Simulation summary

[r2SCAN+rVV10] Li2PdSn (F-43m): shear modulus = 32 GPa, Young's modulus = 84 GPa
[r²SCAN] LaAuZn2Ga (Imm2): permittivity at 633 nm (ε1) = -4.2, permittivity at 633 nm (ε2) = 16
[r2SCAN shifted to the HSE06 gap] Hg2RhF8 (P-1): refractive index at 589 nm (at 41° from b) = 1.77, refractive index at 589 nm (at 37° from c) = 1.91, refractive index at 589 nm (at 12° from a) = 2.06
[r2SCAN+rVV10] Ba7ZnBi2O2 (I4/mmm): mean Bader basin volume (Ba) = 30.2 Å³, mean Bader basin volume (Zn) = 48.4 Å³, mean Bader basin volume (Bi) = 61.6 Å³, mean Bader basin volume (O) = 16.6 Å³
[r²SCAN] Mg11Pt4In9 (Cmmm): states at the Fermi level = 0.31 per eV per atom
[PBE0] α-Al2O3 (R-3c), Mg on Al's site next to Si on Al's site (remark: some electrons of Mg_Al–Si_Al(-4) may be the host's own; some electrons of Si_Al(-3) may be the host's own): binding energy (positive if they attract) (Mg_Al(-1) + Si_Al(-3) → Mg_Al–Si_Al(-4)) = -0.60 eV
[r2SCAN+rVV10] Bi2SbAs (R3m): resistivity times mean free path along worst axis = 81.3 ×10⁻¹⁶ Ω m²
[r2SCAN+D3(BJ)] YAuSi (P63mc), neutral Si monovacancy, supercell of 24 atoms: density of states within about 0.4 eV of the Fermi level = 0.402 states/eV per atom
[r²SCAN] Ba2Mg3AuSn4 (P-4m2): wavelength (dip in reflectance) = 650 nm, reflectance (dip in reflectance) = 42 %
[SCAN+rVV10] rock-salt SnTe (Fm-3m): volume = 31.3 Å³/atom; vs measured: volume 31.55 Å³/atom (diffraction)
[r2SCAN+U] Sr(VO)2(PO4)2·4H2O (Cc): field gradient Vzz (Sr) = 2.35 ×10²¹ V/m², field gradient's asymmetry (Sr) = 0.38, quadrupole coupling size (Sr) = 17.4 MHz, highest NQR line (Sr) = 2.86 MHz
[HSE] SiNF(0 1 0) surface (Pmn21), F-terminated, with Si beneath, from the bulk band edges: surface ionization energy = 9.25 eV
[r2SCAN+rVV10 and r2SCAN] K2SmP2S7 (C2): elastic constant (C11) = 61.2 GPa, elastic constant (C12) = 12.7 GPa, elastic constant (C13) = 7.0 GPa, elastic constant (C22) = 52.7 GPa, elastic constant (C23) = 8.7 GPa, elastic constant (C33) = 29.4 GPa
[r²SCAN] SiGa (I-4m2): density of states within about 0.2 eV of the Fermi level = 0.402 states/eV per atom
[r²SCAN] YTiNbO6 (P21/c): electrons per atom (filled shells, O 2p) = 4.9, band centre from the valence band top (filled shells, O 2p) = -2.06 eV
[r2SCAN shifted to the HSE06 gap] MnSc2Se2S2 (Cm): calculated onset above band gap = 0.33 eV, onset of direct absorption at 10 per μm = 2.69 eV, direct absorption at 589 nm = 1.0 per μm, efficiency of an ideal solar cell 0.5 μm thick by direct absorption = 17.9 %
[r²SCAN] Ba5Ag2Zn5 (C2/m): electrons per atom (filled shells, Ba 5p) = 6.0, band centre from the Fermi level (filled shells, Ba 5p) = -14.24 eV, electrons per atom (filled shells, Ag 4d) = 9.9, band centre from the Fermi level (filled shells, Ag 4d) = -5.23 eV, electrons per atom (filled shells, Zn 3d) = 10, band centre from the Fermi level (filled shells, Zn 3d) = -7.42 eV
[r2SCAN+U] Ag3CrF7 (Cm): states at the Fermi level = 0.14 per eV per atom
[rMS-RPBEl] Sc2S (P63mc): formation energy = -1.19 eV/atom
[HSE] rubidium niobate (P4mm): calculated least direct gap = 4.07 eV, calculated band gap with spin-orbit coupling = 3.06 eV
[r²SCAN] La8Co3Rh (Cm): calculated band gap = 0.00 eV
[r2SCAN+rVV10] C9H9ClN4O (P-1): electrons per atom (filled shells, N 2p) = 3.4, band centre from the valence band top (filled shells, N 2p) = -5.45 eV, electrons per atom (filled shells, Cl 3p) = 5.1, band centre from the valence band top (filled shells, Cl 3p) = -3.28 eV
[r2SCAN+rVV10] BaAg2S2 (I41/amd): mean Bader charge (Ag) = 0.28 e, mean Bader charge (Ba) = 1.49 e, mean Bader charge (S) = -1.02 e
[r²SCAN] Ba3Lu4O9 (R3), biaxially strained by +1.2% in the (10-10) plane: energy relative to the unstrained cell = 3.245 meV/atom, mean in-plane stress, positive in tension = 2.668 GPa